Task: estimate the r2SCAN+U result for monoclinic CrO6SbY [C2].
Answer: volume 12.2 Å³/atom

Task: estimate the r2SCAN meta-GGA result for Sc4OsCl4 [C2/c].
Answer: volume 21.9 Å³/atom

Q: What does r2SCAN+rVV10 give for Ga2Sb2Te5 [P-3m1]?
A: The volume is 31.9 Å³/atom.

As measured, RuSc (Pm-3m) has a volume of 16.43 Å³/atom (diffraction).
Task: estimate the PBEsol+SOC result for B2 RuSc.
Answer: volume 15.9 Å³/atom

Experimentally, ZnTe (F-43m) has a volume of 28.22 Å³/atom (diffraction).
Task: estimate the r2SCAN+rVV10 result for orthorhombic ZnTe (zinc telluride) [Cmcm].
Answer: volume 24.3 Å³/atom

Q: What does MACE-MPA-0 (machine-learned potential) give for orthorhombic CoMoNbRu [Pmmm]?
A: The volume is 14.6 Å³/atom.

Task: estimate the PET-OMAD-S (machine-learned potential) result for trigonal As2Be2Ca [P-3m1].
Answer: volume 17.3 Å³/atom

Q: What does r2SCAN meta-GGA give for trigonal C2SiZr [P3m1]?
A: The volume is 12.1 Å³/atom.

Q: What does GGA-PBE give for B3 beryllium telluride?
A: The volume is 22.7 Å³/atom.

Experimentally, unstrained SiO2 (P3221) has a volume of 13.03 Å³/atom (diffraction).
Task: estimate the PET-OMat-S (machine-learned potential) result for alpha-quartz silicon dioxide [P3_121] (+1% isotropic strain within the (0001) plane).
Answer: volume 13.5 Å³/atom

Q: What does GGA-PBE give for LaAuSn [P63mc]?
A: The volume is 26.5 Å³/atom.

Q: What does GGA-PBE give for Cs4Pd2Sn9 [I4]?
A: The volume is 50.5 Å³/atom.

When Li4O5Te (P-1) is measured, the volume is 9.12 Å³/atom (diffraction).
Q: What does r2SCAN meta-GGA give for tetragonal Li4O5Te [I4/m]?
A: The volume is 9.2 Å³/atom.

In experiments on unstrained Sb (R-3m), the volume is 30.14 Å³/atom (diffraction).
Q: What does PET-OMAD-S (machine-learned potential) give for rhombohedral elemental antimony [R-3m] (+2% isotropic strain within the (10-10) plane)?
A: The volume is 30.5 Å³/atom.

Task: estimate the GGA-PBEsol result for orthorhombic H2Pt4Si [Cmmm].
Answer: volume 11.6 Å³/atom

Experiment gives LuO2Rb (R-3m) a volume of 15.98 Å³/atom (diffraction).
Task: estimate the r2SCAN meta-GGA result for rhombohedral LuO2Rb [R-3m].
Answer: volume 16.2 Å³/atom

Task: estimate the r2SCAN meta-GGA result for hexagonal Mg2PbRh2Zn3 [P6_3/mmc] (spin-unpolarized).
Answer: volume 18.0 Å³/atom

Task: estimate the r2SCANh result for rhombohedral AcNbO6Ra2 [R3].
Answer: volume 17.9 Å³/atom

Q: What does r2SCAN meta-GGA give for SrAgSF [Ibca]?
A: The volume is 19.2 Å³/atom.

As measured, SmZn2 (Imma) has a volume of 21.01 Å³/atom (diffraction).
Q: What does GGA-PBE give for orthorhombic SmZn2 [Imma]?
A: The volume is 21.0 Å³/atom.

Q: What does GGA-PBE give for LaPtGe [I41md]?
A: The volume is 23.4 Å³/atom.

Task: estimate the PET-OMAD-S (machine-learned potential) result for VWN2 [Imm2] (+2% biaxial strain in the (010) plane).
Answer: volume 9.5 Å³/atom

Task: estimate the r2SCAN meta-GGA result for cubic BaCdCs2F6 [Fm-3m] (spin-unpolarized).
Answer: volume 21.4 Å³/atom

Q: What does GGA-PBE give for Sr2NiFe2N3 [C2/c]?
A: The volume is 14.9 Å³/atom.